Rh₂(SeO₃)₃ (space group P6₃/m)
functional: r²SCAN
electronic part of the relative permittivity (εel): 5.39
lattice contribution to the static dielectric constant: 2.93
refractive index: 2.32
optical birefringence: 0.391
sub-bandgap reflectance: 0.158
electronic polarizability: 28.3 Å³ per formula unit

Ga2SeS (space group P-3m1)
functional: r²SCAN
electronic part of the relative permittivity (εel): 6.33
observed: Ga2SeS (alloy, P63/mmc): electronic permittivity 6.21 (single-oscillator fit of optical refractive index)

Sc₄V₂O₉ (space group P3̄c1)
functional: r2SCAN+U and HSE06
electronic part of the relative permittivity (εel): 4.42
lattice contribution to the static dielectric constant: 20.7
refractive index: 2.10
optical birefringence: 0.072
sub-bandgap reflectance: 0.126
electronic polarizability: 21.3 Å³ per formula unit

Lu₂Mo₃O₁₂ (space group C2/c)
functional: HSE
electronic part of the relative permittivity (εel): 4.02
refractive index: 2.00
optical birefringence: 0.054
sub-bandgap reflectance: 0.112
electronic polarizability: 26.2 Å³ per formula unit

AgMg2F5 (space group Cmcm)
functional: r²SCAN
electronic part of the relative permittivity (εel): 2.24
lattice contribution to the static dielectric constant: 3.67
refractive index: 1.50
optical birefringence: 0.016
sub-bandgap reflectance: 0.040
electronic polarizability: 6.91 Å³ per formula unit

CaGa2S4 (space group Fddd)
functional: HSE
electronic part of the relative permittivity (εel): 5.00
refractive index: 2.24
optical birefringence: 0.221
sub-bandgap reflectance: 0.146
electronic polarizability: 21.1 Å³ per formula unit

MgCdZn2Te4 (space group I-42m)
functional: HSE
electronic part of the relative permittivity (εel): 6.60
refractive index: 2.57
optical birefringence: 0.002
sub-bandgap reflectance: 0.193
electronic polarizability: 38.5 Å³ per formula unit

LiYSiO₄ (space group Pnma)
functional: r²SCAN
remark: has imaginary modes
electronic part of the relative permittivity (εel): 3.00
refractive index: 1.73
optical birefringence: 0.042
sub-bandgap reflectance: 0.072
electronic polarizability: 8.00 Å³ per formula unit
highest polar longitudinal optical phonon frequency: 1069 1/cm

Zn(N₃)₂ (space group C2)
functional: r2SCANh
electronic part of the relative permittivity (εel): 2.82
frequency of the lowest Γ-point optical mode: 53 1/cm
highest optical phonon frequency for q → 0 including the nonanalytic term: 2330 1/cm

TlCu(SO₄)(OH) (space group P2₁/m)
functional: HSE
electronic part of the relative permittivity (εel): 3.30
refractive index: 1.82
optical birefringence: 0.089
sub-bandgap reflectance: 0.084
electronic polarizability: 11.7 Å³ per formula unit

Sm₄N₂S₃ (space group C2/m)
functional: r²SCAN
electronic part of the relative permittivity (εel): 6.13
lattice contribution to the static dielectric constant: 9.18
refractive index: 2.48
optical birefringence: 0.081
sub-bandgap reflectance: 0.180
electronic polarizability: 30.9 Å³ per formula unit

BaTa₂O₆ (space group Pbam)
functional: r²SCAN
electronic part of the relative permittivity (εel): 4.51
lattice contribution to the static dielectric constant: 37.4
refractive index: 2.12
optical birefringence: 0.185
sub-bandgap reflectance: 0.129
electronic polarizability: 16.0 Å³ per formula unit